| crystal | symmetry | system | method | remark | result | measured |
|---|---|---|---|---|---|---|
| akimotoite (MgSiO3) | R-3 | +3% biaxial strain in the (11-20) plane | mBJ | - | threshold energy for strong absorption (10 per micrometer) 8.514 eV; reflectance R at λ = 589 nm 5.577 %; refractive index at 589 nm 1.618; optical constant k at λ = 589 nm 0.000; refractive index at 193 nm 1.742; optical constant k at λ = 193 nm 0.000 | unstrained MgSiO3 (clinoenstatite): refractive index = 1.66 (at 589 nm, single listed index) |
| Sn3Si3N8 | Pm | - | PBEsol | doubtful | orientationally averaged effective hole mass (harmonic average) 2.103 mₑ | - |
| Hf0.486Zr0.514S2 | P-3m1 | random alloy | HSE06 | - | band gap from the valence band maximum to the conduction band edge at M 1.87 eV; conduction band edge near k = (0, 0.29, 0.26) relative to the VBM 2.08 eV | - |
| Zr8ON2 | C2/m | (110) surface, ending in half a plane of O over Zr | r²SCAN | - | work function 3.31 eV | - |
| Mg2Al2Te2S3 | P-3m1 | at 300 K | r2SCAN+rVV10 | - | lattice heat conductivity 3.7 W/(m K); k_L (no isotope scattering) 3.8 W/(m K); lattice thermal conductivity at a grain size of 100 nm 2.8 W/(m K); lattice component of thermal diffusivity 2.4 mm²/s; C_V per unit volume 1.56 MJ/(m³ K); C_v-weighted anharmonic phonon linewidth as % of frequency 3.4 | - |
| intermetallic Sc3Ag2Al7 | R-3m | - | r²SCAN | - | mean imaginary part of the interband dielectric function from 800 to 2500 nm 29 | - |
| Co2PtNi | I4/mmm | -2% biaxial strain in the (100) plane | HISS | doubtful: the run may have ended in a false, metastable or unconverged electronic or spin state | net spin moment 1.35 Bohr magnetons per atom | - |
| P63/mmc Pm(0001) on R-3m KYS2(10-14) | - | - | r2SCAN+rVV10 | this method failed a lab check: work of separation | work of separation W_sep 0.937 J/m2 | - |
| intermetallic Ta2CrAl3 | R-3m | - | r²SCAN | - | distance between the nearest chromium and aluminum atoms 2.52 angstrom; distance between the nearest tantalum and aluminum atoms 2.96 angstrom | - |
| intermetallic RhZn15 | P-6m2 | - | r²SCAN | - | absorption cross section per unit volume of a small sphere in water from 400 to 700 nm 8.9 μm²/μm³; absorption cross section per unit volume of a small sphere in water from 700 to 1350 nm 3.8 μm²/μm³ | - |
| TaNbO4 | C2/m | - | r²SCAN | - | Pugh's ratio B/G 2.94; P-wave velocity V_P 6.29 km/s; transverse elastic wave velocity v_t 3.04 km/s; mean sound velocity v_m 3.42 km/s; T_D 427 K; minimum lattice thermal conductivity 1.2 W/(m K) | - |
| α-SnSe | Pnma | Li on Sn's site | r2SCAN+rVV10 with HSE06 band edges | - | charge-state transition level (0/-) referenced to the VBM 0.01 eV | - |
| MnRhIrO6 (manganese rhodium iridium oxide) | P-31c | - | r2SCAN+U | - | magnitude of m_s(Mn) with SOC 3.69 μ_B; magnitude of m_s(Rh) with SOC 0.45 μ_B; magnitude of m_s(Ir) with SOC 0.75 μ_B; magnitude of m_s(O) with SOC 0.22 μ_B; total spin moment (SOC included) 1.17 μB per formula unit | - |
| Pb2MnO3 (lead manganese oxide) | Immm | - | HSE06 | not the ground state | calculated energy band gap 0.00 eV | - |
| intermetallic PtPd2 | P-3m1 | - | LDA | - | electronic density of states near the Fermi level (within about 0.4 eV) 1.672 states/eV per atom | - |
| Sr2BiI (strontium bismuth iodide) | R-3m | (11-20) slab, 9.7 Å film | HSE06 | - | calculated E_g^dir 1.277 eV | - |
| rutile MgF2 | P42/mnm | on the r2SCAN structure | r2SCAN with independent particles and G0W0's gap, at 589 nm | - | n 1.33; Δn 0.0109 | refractive index = 1.39 (at 500 nm, wavelength approximate), size of the birefringence = 0.012 (single crystal, green light, optically positive) |
| Hf2ZrSnS8 (hafnium zirconium tin sulfide) | Pm | freestanding sheet, 2 layers | rev-vdW-DF2 | - | cleavage energy E_cl 0.32 J/m2 | - |
| NaNbO3 (sodium niobium oxide) | R3c | - | a fit to the RPA's screening (on r2SCAN's bands) | - | range-separation parameter μ 1.36 Å⁻¹ | - |
| Ti6O (titanium oxide) | P-31c | at 300 K | r²SCAN | - | median mean free path of heat-carrying phonons 24 nm; median group velocity of heat-carrying phonons 3.5 km/s; median lifetime of the phonons responsible for heat conduction 7.3 ps | - |
| Pu2C3-type Y2C3 | - | -3% uniaxial strain along [110], other dimensions held | r²SCAN | - | calculated energy band gap 0.00 eV | unstrained Y2C3 (I-43d): band gap = 0 eV (a metal, no gap) |
| antiperovskite Mg3BiN | - | C incorporated on the Bi sublattice (CBi), in the growth that favours it most | r2SCAN with HSE06 band edges | - | formation energy E_f of the defect with charge +3 for a Fermi level at the top of the valence band 4.26 eV; formation energy E_f of the defect with charge +2 for a Fermi level at the top of the valence band 3.41 eV; formation energy E_f of the defect with charge +1 for a Fermi level at the top of the valence band 3.37 eV; formation energy E_f of the defect with charge 0 for a Fermi level at the top of the valence band 3.48 eV; formation energy E_f of the defect with charge -1 for a Fermi level at the top of the valence band 3.93 eV | - |
| NbI4 | Cmc21 | Nb vacancy | r2SCAN+rVV10 with HSE06 band edges | further charges may be stable | charge-state transition level (+/-) referenced to the VBM 0.32 eV; charge-state transition level (+/-) under the CBM 0.69 eV | - |
| ZrPd | Cmcm | - | PBEsol | - | cell volume per atom 18.5 A^3/atom | - |
| MnIr3Ga2 | Cmmm | - | r²SCAN | - | magnitude of m_s(Mn) with SOC 3.87 μ_B | - |
| kröhnkite-type Na2Cd(SO4)2·2H2O | - | - | r²SCAN | - | cadmium 4d occupation number per atom 10; Cd 4d-band center vs. VBM (occupied states) -5.97 eV; hydrogen 1s occupation number per atom 0.4; H 1s-band center vs. VBM (occupied states) -7.18 eV; sulfur 3p occupation number per atom 1.2; S 3p-band center vs. VBM (occupied states) -5.93 eV | - |
| intermetallic Ag4Mg5Ga | P4/mmm | - | r²SCAN | doubtful: it relaxed to a cell whose proportions differ from the given one's by over 8% | formation energy per atom -0.20 eV/atom | - |
| Mg4MnN4 (magnesium manganese nitride) | P-1 | - | r²SCAN | - | effective hole mass 9° away from the [01−1] direction 0.64 mₑ; effective hole mass 17° away from the [111] direction 4.5 mₑ; hole mass 15° off the bc-plane normal 12 mₑ | - |
| TiGeSi | Fdd2 | - | PBEsol | - | formation energy per atom -0.57 eV/atom | - |
| Fe2GeO4 | Fd-3m | start: HSE06 | G0W0 from HSE06 | - | G0W0 quasiparticle band gap with an HSE06 starting point 2.55 eV; spin-conserving E_g^dir (G0W0/HSE06) 2.57 eV; energy separation between spin-up and spin-down conduction band minima from one-shot GW on HSE06 0.00 eV; exchange splitting of the valence band maximum from G0W0 on top of HSE06 0.00 eV | optical gap = 2.3 eV (spinel, single crystal, approximate, optical absorption edge) |
| Zr5Ge4 (zirconium germanide) | P63/mcm | Mo incorporated on the Zr sublattice (MoZr) (8-fold site), 1 in 20 | optB88-vdW | doubtful: it includes the strain energy of another functional's geometry | substitutional energy 1.06 eV | - |
| intermetallic ZrCr2Mn | F-43m | - | PBEsol | - | bulk modulus K 208 GPa | - |